First-principles data

- Na2CaPbF6 (R3): r²SCAN electron eff. mass (ab plane) 1.2 m_0, electron effective mass along c 0.74 m_0
- MnRhCoGa (F-43m): SevenNet-l3i5 (machine-learned potential) isotropic aggregate V_P 4.500 km/s, shear sound speed (polycrystalline) 1.583 km/s, elastic Debye temperature θ_D 227.8 K
- Ba2Nb5O9(001) [P4/mmm]/Zn2SnO4(010) [Imma] [spinel (110)] interface: r2SCAN+rVV10 (remark: this method failed a lab check: work of separation) work of interfacial separation 2.18 J/m2
- LaZn2GaAl (Imm2), (011) surface, ending in La over Al: r²SCAN workfunction 2.3 eV
- CaLa6Mg (C2/m): r²SCAN 11 component of the elastic stiffness tensor in Voigt notation 41.1 GPa, 12 component of the elastic stiffness tensor in Voigt notation 14.6 GPa, 13 component of the elastic stiffness tensor in Voigt notation 9.4 GPa, 22 component of the elastic stiffness tensor in Voigt notation 30.1 GPa, 23 component of the elastic stiffness tensor in Voigt notation 16.0 GPa, 33 component of the elastic stiffness tensor in Voigt notation 36.9 GPa
- RaMg(CO3)2 (R-3m): r2SCAN+SOC spin splitting of the valence band 0.00 meV, spin-splitting parameter α of the valence band 0.00 eV Å, conduction-electron spin splitting 0.00 meV, spin-splitting coefficient α for conduction electrons 0.00 eV Å
- CdMnIn2Cl6 (R-3): r2SCAN+U+rVV10 average spin moment per Mn atom including induced moments 5 Bohr magnetons
- Y3Ag2Al7 (R-3m): r²SCAN B_0 92 GPa
- InAl3 (C2/m): HSE near-Fermi-level density of states (DOS, window half-width ≈ 0.2 eV) 0.355 states/eV per atom, average band velocity magnitude at E_F 13.58 10⁵ m/s
- SrIrBN (100) surface (P4/nmm), thickness t = 13.1 Å: r²SCAN specific surface energy 1.6 J/m2
- TeO3(0001) [R-3c]/MoTe2(0001) [P6_3/mmc]: r2SCAN+rVV10 with HSE06 band edges VBM of TeO3 relative to MoTe2 -2.87 eV, CBM of TeO3 relative to MoTe2 -0.93 eV
- Ba3BiN (P63/mmc): r2SCAN+rVV10 B_0 29 GPa
- AlAs0.625Sb0.375/In0.8125Al0.1875As heterojunction (substrate: GaP0.25Sb0.75(001)): HSE06+SOC CBM of In0.8125Al0.1875As relative to AlAs0.625Sb0.375 -0.733 eV, VBM of AlAs0.625Sb0.375 relative to In0.8125Al0.1875As 0.016 eV, calculated energy gap of AlAs0.625Sb0.375 1.454 eV, calculated energy gap of In0.8125Al0.1875As 0.737 eV
- PtS2 (R-3m): r2SCAN+rVV10 cohesive energy including spin-orbit coupling 4.34 eV per atom [experiment: PtS2 (P-3m1): cohesive energy = 4.25 eV per atom (heats of formation)]
- Mn(C3H6O)2(SCN)2 (P-1): r2SCAN+rVV10 hull distance 195 meV/atom, cohesive energy per atom 4.52 eV per atom, theoretical density 1.57 g/cm³
- gadolinium gallium garnet (Gd3Ga5O12): RPBE calculated minimum direct energy gap 3.11 eV [experiment: band gap = 5.66 eV (single crystal, spectroscopic ellipsometry and transmittance)]